zinc-blende ZnSe, pressure: 2 GPa / HSE06@PBE / computed smallest valence-to-conduction band gap at the same k-point 2.533 eV; vs expt.: ZnSe (F-43m) at ambient pressure: band gap = 2.7 eV (bulk)
barium metastannate (BaSnO3) (Cmmm), at the lattice parameters of PbSnO3 / DFT (PBEsol) / computed smallest valence-to-conduction band gap at the same k-point 1.010 eV; vs expt.: unstrained BaSnO3 (cubic perovskite, Pm-3m): smallest direct gap = 3.1 eV (single crystal, optical transmission)